Simulation summary

With DFT-r2SCAN, we obtain for rhombohedral LaAlO₃ (R3̄c, No. 167) an electronic contribution to the dielectric constant from r2SCAN of 4.38. Experiment gives LaAlO3 (R-3c) an electronic permittivity of 4.51 (perovskite, single crystal, FTIR reflectivity with factorized TO-LO fit).
Calculations on rhombohedral BaTiO₃ (R3m, No. 160) with DFT-r2SCAN yield an electronic contribution to the dielectric constant from r2SCAN of 5.24. In experiments on BaTiO3 (P4mm), the electronic permittivity is 5.8 (from n squared).
With DFT-r2SCAN, we obtain for HgGeF₆ (P4₂/m, No. 84) an electronic contribution to the dielectric constant from r2SCAN of 2.73.
With DFT-r2SCAN, we obtain for LiRhGeO4 (Imma) an electronic contribution to the dielectric constant from r2SCAN of 4.55.
Calculations on Pd2S3 (Pmmn) with DFT-r2SCAN yield an electronic contribution to the dielectric constant from r2SCAN of 9.83.
Calculations on orthorhombic LaYO3 (Pnma) with DFT-r2SCAN yield an electronic contribution to the dielectric constant from r2SCAN of 4.25.
With DFT-r2SCAN, we obtain for Ba₂SiS₄ (P2₁/m, No. 11) an electronic contribution to the dielectric constant from r2SCAN of 4.41.
With DFT-r2SCAN, we obtain for BeAlBS₄ (I4̄, No. 82) an electronic contribution to the dielectric constant from r2SCAN of 5.38.
With DFT-r2SCAN, we obtain for AgCuAl₂Te₄ (I4̄, No. 82) an electronic contribution to the dielectric constant from r2SCAN of 8.15.